Simulation summary

PbSnS3 (space group Pnma) was studied in r2SCAN, where its mass per unit volume equals 5.75 g/cm³, its energy relative to competing phases equals -11 meV/atom and its cohesion energy equals 3.56 eV/atom. In experiments on it, the density is 5.96 g/cm³ (orthorhombic).
CaU2N4 (space group R-3m) was studied in r2SCAN, where its mass per unit volume equals 8.32 g/cm³ and its cohesion energy equals 6.03 eV/atom.
Within PBEsol, BaAgSb (space group P63/mmc) is found to have a mass per unit volume of 6.699 g/cm³, an average nearest-neighbor distance ⟨dNN⟩ of 3.042 Å, an a-axis lattice constant of 4.796 Å, a unit cell dimension c of 9.133 Å and an average distance from the Sb site to its 3 nearest neighbors of 2.769 Å. When BaAgSb (P63/mmc) is measured, a = 4.837, c = 9.177 Å (diffraction).
Within r2SCAN, Ta2MoS6 (space group Cm) is found to have a mass per unit volume of 6.03 g/cm³, an energy relative to competing phases of -8 meV/atom and a cohesion energy of 5.50 eV/atom.
Within r²SCAN+rVV10, AlB2-type TiB2 is found to have a mass per unit volume of 4.53 g/cm³, a cohesion energy of 6.95 eV/atom and a total density of states (TDOS) at EF of 0.122 per eV per atom. When TiB2 (P6/mmm) is measured, the density is 4.5 g/cm³ (hexagonal, hP3) and the cohesive energy is 435 kcal/mol (298 K).
Within r2SCAN, Cd3PI3 (space group Pm) is found to have a mass per unit volume of 4.84 g/cm³, an energy relative to competing phases of -17 meV/atom and a cohesion energy of 2.03 eV/atom.
Within r2SCAN, CuAuO2 (space group Imma) is found to have a mass per unit volume of 8.86 g/cm³, an energy relative to competing phases of 111 meV/atom, a cohesion energy of 3.63 eV/atom and a total density of states (TDOS) at EF of 0.24 per eV per atom.
Within r2SCAN, Li3Mo2N4 (space group Pmc21) is found to have a mass per unit volume of 5.36 g/cm³, a cohesion energy of 4.65 eV/atom and a total density of states (TDOS) at EF of 0.26 per eV per atom.
Within r2SCAN, CuNiGa4S8 (space group P1) is found to have a mass per unit volume of 3.82 g/cm³ and a cohesion energy of 3.77 eV/atom.
Within r2SCAN, BaBe3O4 (space group P-62c) is found to have a mass per unit volume of 4.39 g/cm³ and a cohesion energy of 6.04 eV/atom.
Within r2SCAN, Sr3Zn5 (space group Fdd2) is found to have a mass per unit volume of 4.33 g/cm³, a cohesion energy of 1.77 eV/atom and a total density of states (TDOS) at EF of 0.725 per eV per atom.
Within PBE, BeB2O4 (space group Pmn21) is found to have a mass per unit volume of 3.14 g/cm³ and a cohesion energy of 6.51 eV/atom.
ordered Na0.25Li1.75Se (space group P-43m) was studied in PBEsol, where its mass per unit volume equals 2.839 g/cm³, its average nearest-neighbor distance ⟨dNN⟩ equals 2.609 Å, its a-axis lattice constant equals 6.097 Å, its average distance from Li to its 4 nearest neighbors equals 2.628 Å and its average distance from Na to its 4 nearest neighbors equals 2.734 Å.
KNa2GdBr6 (space group P21) was studied in r²SCAN+rVV10, where its mass per unit volume equals 3.92 g/cm³, its energy relative to competing phases equals 24 meV/atom and its cohesion energy equals 3.60 eV/atom.
Sr2Pb2CoO7 (space group P-421m) was studied in r2SCAN, where its mass per unit volume equals 6.10 g/cm³, its cohesion energy equals 4.49 eV/atom and its total density of states (TDOS) at EF equals 0.097 per eV per atom.
Within r2SCAN, La2CuGaO6 (space group R-3) is found to have a mass per unit volume of 7.18 g/cm³, an energy relative to competing phases of 37 meV/atom and a cohesion energy of 5.74 eV/atom.
Within r2SCAN, In2(BF4)F (space group P-1) is found to have a mass per unit volume of 4.12 g/cm³, an energy relative to competing phases of 13 meV/atom and a cohesion energy of 4.42 eV/atom.
Within r2SCAN, Y3MnAu5 (space group R-3) is found to have a mass per unit volume of 11.42 g/cm³, an energy relative to competing phases of 16 meV/atom, a cohesion energy of 4.45 eV/atom and a total density of states (TDOS) at EF of 0.54 per eV per atom.
Within r2SCAN, GdIr3B2 (space group P6/mmm) is found to have a mass per unit volume of 15.55 g/cm³, a cohesion energy of 7.03 eV/atom and a total density of states (TDOS) at EF of 0.36 per eV per atom.
ordered InI0.5Cl0.5 (space group R-3m) was studied in r²SCAN+rVV10, where its mass per unit volume equals 4.86 g/cm³, its energy relative to competing phases equals 71 meV/atom and its cohesion energy equals 2.71 eV/atom.
Within r2SCAN, Mn2Cu4InSn (space group R-3m) is found to have a mass per unit volume of 8.40 g/cm³, a cohesion energy of 3.49 eV/atom and a total density of states (TDOS) at EF of 0.25 per eV per atom.
Within r2SCAN, MnFeSiN3 (space group P21) is found to have a mass per unit volume of 4.62 g/cm³, an energy relative to competing phases of 25 meV/atom and a cohesion energy of 5.20 eV/atom.
KCrTe (space group P4/nmm) was studied in r2SCAN, where its mass per unit volume equals 4.10 g/cm³, its energy relative to competing phases equals 133 meV/atom and its cohesion energy equals 2.84 eV/atom.
Na3AuPb4 (space group Pmmn) was studied in r²SCAN+rVV10, where its mass per unit volume equals 7.69 g/cm³, its energy relative to competing phases equals 22 meV/atom, its cohesion energy equals 2.66 eV/atom and its total density of states (TDOS) at EF equals 0.21 per eV per atom.